Computed values

SrMnPoO6 (P312) | r2SCAN | field gradient Vzz (Sr): -4.68 ×10²¹ V/m² | field gradient's asymmetry (Sr): 0.00 | quadrupole coupling size (Sr): 34.5 MHz | highest NQR line (Sr): 5.75 MHz | field gradient Vzz (Mn): 0.34 ×10²¹ V/m² | field gradient's asymmetry (Mn): 0.20
CaGeF (R-3m), absolute temperature 600 K | r2SCAN | lattice thermal conductivity: 2.1 W/(m K) | isotopically pure lattice thermal conductivity: 2.1 W/(m K) | lattice thermal conductivity in 100 nm grains: 1.7 W/(m K) | lattice thermal diffusivity: 0.93 mm²/s | isochoric heat capacity: 2.21 MJ/(m³ K) | heat capacity weighted anharmonic linewidth percent of frequency: 7.9
Ti2Ni2Ga (P4/mbm), (101) surface, 9.6 Å film | HSE12s | work function: 3.60 eV
ZrTiZnGa (I-4m2), (100) surface, 4.1 Å film | LDA | work function: 3.38 eV
wolframite-type nickel molybdate | r2SCAN+U | calculated least direct gap: 2.55 eV; vs observed: band gap 1.7 eV (polycrystal, 295 K, optical reflectance edge)
AgFeO3 (R-3) | r2SCAN+U | resistivity times mean free path along worst axis: 133 ×10⁻¹⁶ Ω m² | spin polarisation of current: 100 %
β-gallium(III) selenide | r2SCAN | powder d: 44.7 pm/V | largest d with pump and harmonic polarised alike: 78.2 pm/V | Miller ratio: 0.213 pm/V
Ca2InN (Cmcm) | r2SCAN + spin-orbit coupling (remark: The undoped crystal's own electrons and holes change the coefficient by 10 μV/K or more up to 10²¹ per cm³ at 300 K, up to 10²¹ at 600 K and up to 10²¹ at 900 K, and the second set's often at heavier doping and lower temperature too. Those values hang on the overlap, and on giving electrons and holes the same relaxation time. r2SCAN can close a real gap. HSE06 gives these bands no gap) | undoped Seebeck coefficient (300 K): 12 μV/K | undoped Seebeck coefficient (600 K): 14 μV/K | undoped Seebeck coefficient (900 K): 10 μV/K
SrAl2GeO6 (C2/c), N_O center, 8f (0.14, 0.21, 0.7), growth conditions giving the lowest defect formation energy | r2SCAN with HSE06 band edges | formation energy with Fermi level in mid gap: 3.22 eV
AgZnAsO4 (I-4), Mn_Zn center | r2SCAN with HSE06 band edges | transition level below conduction band (+1/0): 1.81 eV
Co2Ga4O9 (C2/m) | r2SCAN+U | net moment: 0.00 μB/atom
C11H11CdN3O8 (P-1) | r2SCAN+rVV10 | energy above hull: 261 meV/atom | cohesive energy: 4.87 eV/atom | density: 2.15 g/cm³